ScTaO4 (space group Cmmm, no. 65) / DFT (PBEsol) / mean electronic relative permittivity: 5.355 / long-wavelength refractive index (mean over directions): 2.314
ordered Hf0.25Ti0.75O2 (space group C222, no. 21) / DFT (PBEsol) / mean electronic relative permittivity: 5.988 / long-wavelength refractive index (mean over directions): 2.447
cubic BAs (space group F-43m, no. 216) / AM05 / mean electronic relative permittivity: 9.798 / long-wavelength refractive index (mean over directions): 3.130 / birefringence (extraordinary less ordinary index): 0.000 [observed: refractive index = 3.04 (at 908 nm, Fabry-Perot interference)]
double perovskite Ba2YNbO6 / DFT (PBE) / mean electronic relative permittivity: 4.806 / long-wavelength refractive index (mean over directions): 2.192 / birefringence (extraordinary less ordinary index): 0.000
Cu3InGa2O6 (space group C2/m) / DFT (PBEsol) (remark: doubtful) / mean electronic relative permittivity: 5.768 / long-wavelength refractive index (mean over directions): 2.402
half-Heusler HfPtGe (space group F-43m, no. 216) / AM05 / mean electronic relative permittivity: 16.73 / long-wavelength refractive index (mean over directions): 4.090 / birefringence (extraordinary less ordinary index): 0.000
Ca3Ga3Sn2GeH3 (space group R3, no. 146) / DFT (PBEsol) (remark: doubtful) / mean electronic relative permittivity: 18.18 / long-wavelength refractive index (mean over directions): 4.264
LiBeSb (space group P4/nmm, no. 129) / DFT (PBEsol) (remark: doubtful) / mean electronic relative permittivity: 11.68 / long-wavelength refractive index (mean over directions): 3.418
half-Heusler TiNiSi / DFT (PBEsol) (remark: doubtful) / mean electronic relative permittivity: 21.30 / mean lattice thermal conductivity at 300 K: 36.94 W/(m K) / mean lattice thermal conductivity at 300 K with a single isotope of each element: 42.25 W/(m K) / long-wavelength refractive index (mean over directions): 4.615
Na4HI3 (space group Pm-3m, no. 221) / DFT (PBEsol) / mean electronic relative permittivity: 3.438 / long-wavelength refractive index (mean over directions): 1.854 / birefringence (extraordinary less ordinary index): 0.000
Rb4BrF3 (space group Pm-3m, no. 221) / DFT (PBEsol) / mean electronic relative permittivity: 2.209 / long-wavelength refractive index (mean over directions): 1.486 / birefringence (extraordinary less ordinary index): 0.000
ScAlP2 (space group P-4m2, no. 115) / DFT (PBEsol) (remark: doubtful) / mean electronic relative permittivity: 9.062 / long-wavelength refractive index (mean over directions): 3.010
BaTiO3 (space group Amm2) / DFT (LDA) / mean electronic relative permittivity: 5.626 / long-wavelength refractive index (mean over directions): 2.372 [observed: refractive index = 2.395 (orthorhombic, at 589 nm, least principal value); BaTiO3 (P4mm): electronic permittivity = 5.8 (square of refractive index)]
InAlS3 (space group R3c, no. 161) / DFT (PBEsol) / mean electronic relative permittivity: 8.310 / long-wavelength refractive index (mean over directions): 2.883
Na4H3Cl (space group Pm-3m, no. 221) / DFT (PBEsol) / mean electronic relative permittivity: 3.019 / long-wavelength refractive index (mean over directions): 1.738 / birefringence (extraordinary less ordinary index): 0.000
Ag2CO3 (space group C2/m, no. 12), cell parameters taken from Na2CO3 / DFT (PBEsol) (remark: doubtful) / mean electronic relative permittivity: 4.753 / long-wavelength refractive index (mean over directions): 2.180
SrTiO3 (space group R3m, no. 160) / DFT (PBEsol) / mean electronic relative permittivity: 6.238 / long-wavelength refractive index (mean over directions): 2.498 / birefringence (extraordinary less ordinary index): -0.018 [observed: SrTiO3 (Pm-3m): electronic permittivity = 5.8 (powder, infrared reflectivity fit); SrTiO3 (phase not stated): refractive index = 2.38 (4.2 to 300 K), size of the birefringence = 0.0024 (single crystal, fully 18O-substituted, approximate low-temperature maximum, under 1.40 kV/cm along [110], rotating analyzer)]
rock-salt SrS (space group Fm-3m, no. 225) / DFT (PBEsol) / mean electronic relative permittivity: 4.848 / mean lattice thermal conductivity at 300 K: 12.75 W/(m K) / mean lattice thermal conductivity at 300 K with a single isotope of each element: 12.86 W/(m K) / long-wavelength refractive index (mean over directions): 2.202 / birefringence (extraordinary less ordinary index): 0.000 [observed: electronic permittivity = 4.36 (rock-salt), refractive index = 2.107 (at 589 nm, tabulated sodium D-line value)]
ordered Hf0.5Ti0.5O2 (space group P21212, no. 18), +4.5% [100]/[010] shear strain / DFT (PBEsol) / mean electronic relative permittivity: 6.119 / long-wavelength refractive index (mean over directions): 2.474 [observed: Hf0.5Ti0.5O2 (orthorhombic, Pbcn): refractive index = 2.2 (film, at 550 nm, annealed, XPS Hf:Ti 0.38:0.62)]
ordered AgAl0.5In0.5Te2 (space group I-4, no. 82) / DFT (PBEsol) (remark: doubtful) / mean electronic relative permittivity: 11.19 / long-wavelength refractive index (mean over directions): 3.346
ordered Ba0.5Sr0.5Zr0.5Ti0.5O3 (space group F-43m, no. 216) / DFT (PBEsol) / mean electronic relative permittivity: 5.517
MgIn2GeN4 (space group I-4) / DFT (PBEsol) (remark: doubtful) / mean electronic relative permittivity: 6.979 / mean lattice thermal conductivity at 300 K: 41.81 W/(m K) / lattice thermal conductivity across the c axis at 300 K: 41.94 W/(m K) / lattice thermal conductivity along the c axis at 300 K: 41.54 W/(m K) / mean lattice thermal conductivity at 300 K with a single isotope of each element: 42.73 W/(m K) / long-wavelength refractive index (mean over directions): 2.642
ordered Na0.25Li0.75I (space group Pm-3m, no. 221) / DFT (PBEsol) / mean electronic relative permittivity: 4.052 / long-wavelength refractive index (mean over directions): 2.013 / birefringence (extraordinary less ordinary index): 0.000
Rb4ClF3 (space group Pm-3m, no. 221) / DFT (PBEsol) / mean electronic relative permittivity: 2.180 / long-wavelength refractive index (mean over directions): 1.476 / birefringence (extraordinary less ordinary index): 0.000
HfO2 (space group P42/nmc, no. 137) / DFT (PBEsol) / mean electronic relative permittivity: 5.133 [observed: HfO2 (phase not stated): electronic permittivity = 4 (refractive index squared)]
BeTe (space group F-43m, no. 216) / DFT (PBEsol) / mean electronic relative permittivity: 7.612 / long-wavelength refractive index (mean over directions): 2.759 / birefringence (extraordinary less ordinary index): 0.000 [observed: electronic permittivity = 7 (zinc blende, 298 K, infrared reflection), refractive index = 2.65 (at 589 nm)]
CdGeN2 (space group R-3m) / DFT (PBEsol) (remark: doubtful) / mean electronic relative permittivity: 10.45 / long-wavelength refractive index (mean over directions): 3.232
CaCP2 (space group R-3m) / DFT (PBEsol) (remark: doubtful) / mean electronic relative permittivity: 9.455 / long-wavelength refractive index (mean over directions): 3.075
Cs3RbH4 (space group Pm-3m) / DFT (PBEsol) / mean electronic relative permittivity: 3.212 / long-wavelength refractive index (mean over directions): 1.792 / birefringence (extraordinary less ordinary index): 0.000
Na5LiS3 (space group Imm2, no. 44) / DFT (PBEsol) / mean electronic relative permittivity: 3.601 / long-wavelength refractive index (mean over directions): 1.897
K4IF3 (space group Pm-3m, no. 221) / DFT (PBEsol) / mean electronic relative permittivity: 2.197 / long-wavelength refractive index (mean over directions): 1.482 / birefringence (extraordinary less ordinary index): 0.000
SnGeCSiO8 (space group Imm2, no. 44) / DFT (PBEsol) / mean electronic relative permittivity: 3.499 / long-wavelength refractive index (mean over directions): 1.871